DFT results

We ran r2SCAN meta-GGA on Sr3Ga3Ge2NbO14 (space group P321) and found that its frequency of the most intense IR-active phonon is 620 cm-1, its absolute infrared intensity of the most intense band is 1921 km/mol, its combined IR intensity of all vibrational modes is 16449 km/mol and its frequency of the highest polar LO mode is 832 cm-1.

When BaSrMgAsP (space group No. 36) is calculated with r2SCAN+rVV10, the hole effective mass along c is 0.39 m₀, the effective mass of holes in the a direction is 0.99 m₀ and the m*h,b is 1.2 m₀.

When a H(i) center in Cu2Ga2TeS3 (space group No. 5) is calculated with r2SCAN with HSE06 band edges (remark: further charges may be stable), the charge-state transition level (-/+) referenced to the VBM is 0.98 eV and the charge-state transition level (-/+) under the CBM is 0.79 eV.

We ran MGGAC on MgSiO3 post-perovskite (space group Cmcm) and found that its median photon energy hν for optical transitions is 15.14 eV.

When Fm-3m Pt(100) on R-3c AlF3(11-20), fit 3 is calculated with r2SCAN+rVV10, the closest atomic contact across the interface is 2.79 Å and the interface dipole Δ is 0.0589 eV.

When Mo4InGaC2 (space group P-6m2) is calculated with r2SCAN meta-GGA, the electronic DOS at the Fermi energy is 0.58 per eV per atom.

Experiment gives TiO2 (Pbcn) a band gap of 3.18 eV (powder, nanostructure, valence-loss EELS and UV-VIS diffuse reflectance). When TiO2-II (space group No. 60) (+5.4% shear strain between [001] and [100]) is calculated with PBEsol+DMFT, the computed Eg is 4.01 eV.

We ran r2SCAN meta-GGA on Sc2ZrIr (space group No. 63) and found that its electronic DOS at the Fermi energy is 0.89 per eV per atom.

When AlSbO3 (space group R-3) is calculated with r2SCAN+rVV10, the phonon contribution to the Helmholtz free energy (T = 50 K) is 77 meV/atom, the phonon contribution to the Helmholtz free energy (T = 100 K) is 76 meV/atom, the phonon contribution to the Helmholtz free energy (T = 200 K) is 69 meV/atom, the phonon contribution to the Helmholtz free energy (T = 298 K) is 55 meV/atom, the phonon contribution to the Helmholtz free energy (T = 600 K) is -20 meV/atom and the phonon contribution to the Helmholtz free energy (T = 1000 K) is -174 meV/atom.

We ran r2SCAN meta-GGA on ScGa7N8 (space group No. 8) and found that its hole Fröhlich polaron binding energy is 119 meV and its binding energy Eb of the Frohlich electron polaron is 41 meV.

In experiments on Mg2P2O7 (P21/c), the refractive index is 1.602. When beta-Mg2P2O7 (space group No. 12) is calculated with HSE06+BSE, the exciton binding energy (lowest direct state) is 1.076 eV, the lowest dipole-allowed exciton energy is 6.676 eV and the index of refraction at 589 nm (excitons included) is 1.685.

When BaCaBiBr (space group No. 166) is calculated with DFT (PBEsol) (remark: without LO-TO splitting), the highest-frequency Γ mode without LO–TO splitting is 169 cm-1.

When SrSnS2 (space group No. 8) is calculated with DFT (PBEsol) (remark: doubtful: the gap is so narrow that the bands may be inverted), the average electron effective mass is 0.14 m₀.

We ran HSE06 hybrid DFT on MnFe3Nb8O24 (space group No. 1) and found that its ion-clamped dielectric constant is 4.95, its RI is 2.23, its birefringence is 0.114, its reflectivity below the band gap is 0.144 and its optical polarizability is 56.8 Å³ per formula unit.

When Cs2PbNpS4 (space group No. 10) is calculated with HSE06 hybrid DFT, the computed direct band gap is 1.91 eV.

When Mo5Si3(100) (I4/mcm) grown on ThGe(100) (Fm-3m) is calculated with r2SCAN+rVV10, the work of separation is 3.16 J m-2, the closest atomic contact across the interface is 2.48 Å and the V_CPD is 0.42 eV.

We ran HISS on Cs2MoF5 (space group P4/mmm) (remark: not the ground state) and found that its frequency of the lowest Γ-point optical mode (negative values denote imaginary frequencies) is 39.23 cm-1.

We ran PET-MAD-S 1.6 (machine-learned potential) on IrSbTe (space group No. 29) and found that its incompressibility is 111 GPa.

We ran DFT (PBEsol) on Hf2Ta2CN3 (space group Cmmm) and found that its frequency of the lowest Γ-point optical mode (negative values denote imaginary frequencies) is 75.31 cm-1.

When Fe2GaAl (space group No. 47) is calculated with r2SCAN meta-GGA, the maximum local magnetic moment is 2.57 μ_B, the Js is 0.00 T, the absolute value of the spin polarization at EF is 0.00 % and the lowest energy among non-FM spin configurations, referenced to FM is -31 meV per magnetic atom.

We ran r2SCAN meta-GGA on LiP (space group No. 14) and found that its 46 component of the elastic stiffness tensor in Voigt notation is -2.0 GPa.

We ran r2SCAN meta-GGA on the 193Ir Mössbauer spectrum of YZrIr (space group No. 62) and found that its isomeric shift of iridium referred to Ir metal is 2.39 mm/s.

When CuSe2O5 (space group C2/c) (at 300 K) is calculated with r2SCAN+rVV10, the heat-carrier mean free path (median) is 10 nm, the κ-weighted median phonon speed is 2.0 km/s and the κ-weighted median phonon relaxation time is 5.0 ps.

We ran r2SCAN with HSE06 band edges on an O(i) center in Cu2O3 (space group No. 43) (in equilibrium with the phases into which the crystal would decompose) and found that its formation energy in the +2 charge state with the Fermi level at the valence band maximum is 1.41 eV, its formation energy in the +1 charge state with the Fermi level at the valence band maximum is 1.24 eV and its formation energy in the 0 charge state with the Fermi level at the valence band maximum is 1.71 eV.